Computed values

crystal; symmetry; case; method; energy of Mn²⁺'s emission [eV]
Al2CaO4; Pna21; -; a hybrid's calculation of manganese's light (HSE06 ΔSCF on r2SCAN+U's structure, scaled to measurement); 2.247
Lu3Mg2GaHf2O12; I41/acd; -; a hybrid's calculation of manganese's light (HSE06 ΔSCF on r2SCAN+U's structure, scaled to measurement); 2.08
Ca2Ti3O8; C2/m; -; a hybrid's calculation of manganese's light (HSE06 ΔSCF on r2SCAN+U's structure, scaled to measurement); 1.789
β-Mg2O7P2; -; -; a hybrid's calculation of manganese's light (HSE06 ΔSCF on r2SCAN+U's structure, scaled to measurement); 1.923
MgO4SnZn; I-42d; ion: Mn2+; a hybrid's calculation of manganese's light (HSE06 ΔSCF on r2SCAN+U's structure, scaled to measurement); 2.45
MgAu2I4; P2/m; ion: Mn2+; a hybrid's calculation of manganese's light (HSE06 ΔSCF on r2SCAN+U's structure, scaled to measurement); 1.76